Benchmark for α-Ga

Bulk modulus
- experiment: 56.9 GPa (300 K)
- experiment: 58.8 GPa
- experiment: 61.3 GPa
- calculated, PET-OMAD-S (machine-learned potential): 56.81 GPa
- calculated, r2SCAN meta-GGA: 63.9 GPa
- calculated, DFT (PBE): 49.35 GPa
- calculated, DFT (PBEsol): 60.69 GPa

Band gap
- experiment: 0 eV (a metal, no gap)
- calculated, DFT (PBE): 0.00 eV
- calculated, LDA (VWN): 0.00 eV
- calculated, PBE+D3: 0.00 eV
- calculated, PW91: 0.00 eV
- calculated, DFT (PBEsol): 0.00 eV
- calculated, PBE+rVV10L: 0.00 eV
- calculated, optB88-vdW: 0.00 eV
- calculated, DFT-LDA: 0.00 eV
- calculated, SCAN: 0.00 eV
- calculated, r2SCAN meta-GGA: 0.00 eV
- calculated, RPBE: 0.00 eV
- calculated, r2SCAN+rVV10: 0.00 eV
- calculated, revPBE+D3(BJ): 0.00 eV
- calculated, r2SCAN+D3(BJ): 0.00 eV

Shear modulus
- experiment: 37.4 GPa
- experiment: 37.5 GPa (pseudotetragonal, 273 K)
- calculated, PET-OMAD-S (machine-learned potential): 26.24 GPa
- calculated, r2SCAN meta-GGA: 41.9 GPa

Grüneisen parameter at 300 K
- experiment: 1.5 (orthorhombic, 293 K, approximate)
- experiment: 1.45 (orthorhombic, 293 K)
- calculated, r2SCAN meta-GGA: 1.64
- calculated, DFT (PBEsol): 1.654
- calculated, PET-OMAD-S (machine-learned potential): 1.692

Young's modulus
- experiment: 92.6 GPa (pseudotetragonal, 273 K)
- calculated, PET-OMAD-S (machine-learned potential): 68.21 GPa
- calculated, r2SCAN meta-GGA: 103 GPa

Entropy at 300 K
- experiment: 9.82 cal/(mol K) (standard entropy, pseudotetragonal)
- calculated, PET-OMAD-S (machine-learned potential): 41.7 J/(K mol Ga)
- calculated, DFT (PBEsol): 40.72 J/(K mol Ga)

Thermal expansion at 300 K
- experiment: 18 10⁻⁶/K (A11)
- experiment: 18.2 10⁻⁶/K (orthorhombic)
- experiment: 18.3 10⁻⁶/K (solid, below melting point)
- experiment: 18.4 10⁻⁶/K (273 to 303 K)
- calculated, r2SCAN meta-GGA: 18.4 10⁻⁶/K
- calculated, PET-OMAD-S (machine-learned potential): 20.82 10⁻⁶/K
- calculated, DFT (PBEsol): 18.99 10⁻⁶/K

Poisson's ratio
- experiment: 0.22 (elastic moduli against pressure)
- experiment: 0.235
- calculated, PET-OMAD-S (machine-learned potential): 0.3
- calculated, r2SCAN meta-GGA: 0.23

Electron-phonon coupling
- experiment: 0.42 (by McMillan's formula, from superconducting Tc)
- calculated, DFT (PBEsol): 0.425
- calculated, r2SCAN meta-GGA: 0.367

Cohesive energy
- experiment: 2.87 eV per atom (heat of atomization)
- experiment: 64.9 kcal/mol, or 2.81 eV per atom (pseudotetragonal, heat of sublimation)
- calculated, r2SCAN+rVV10: 3.03 eV/atom
- calculated, r2SCAN meta-GGA: 2.84 eV/atom